Simulation summary

[DFT-LDA] orthorhombic intermetallic VPd₂ [Immm]: volume = 13.5 Å³ per atom [observed: volume 14.18 Å³/atom (diffraction)]
[DFT (r2SCAN)] tetragonal ThIr₄B₄ (thorium iridium boride) [P4₂/n]: volume = 13.1 Å³ per atom
[DFT (r2SCAN)] LiMgIrH6 [F-43m], no spin: volume = 8.0 Å³ per atom
[DFT (PBE)] tetragonal intermetallic Sn₂Co [I4/mcm]: volume = 18.6 Å³ per atom [observed: volume 18.42 Å³/atom (diffraction)]
[DFT (r2SCAN)] cubic AgOsO₃ (silver osmium oxide) [Fd3̄m]: volume = 13.2 Å³ per atom
[DFT (r2SCAN)] orthorhombic Li₃Cu₂SbO₆ [Fddd]: volume = 9.6 Å³ per atom
[PET-MAD-S 1.6 (machine-learned potential)] tetragonal ordered Zr₀.₂₅Ti₀.₇₅N [P4/mmm]: volume = 10.3 Å³ per atom
[DFT (PBEsol)] hexagonal MoSb (molybdenum antimonide) [P6̄m2]: volume = 19.3 Å³ per atom
[r2SCAN+D4] monoclinic H₆Si₂O [P2₁]: volume = 12.1 Å³ per atom [observed: H6Si2O (P212121): volume 13.08 Å³/atom (diffraction)]
[HSEsol] orthorhombic ordered CdTe₀.₅S₀.₅ [Pna2₁]: volume = 28.9 Å³ per atom
[PET-OMAD-S (machine-learned potential)] rhombohedral RbLuSe₂ (rubidium lutetium selenide) [R3̄m]: volume = 28.7 Å³ per atom [observed: volume 29.06 Å³/atom (153 K, diffraction)]
[rSCAN] B4 zinc(II) oxide: volume = 11.8 Å³ per atom [observed: volume 11.90 Å³/atom (298 K, diffraction)]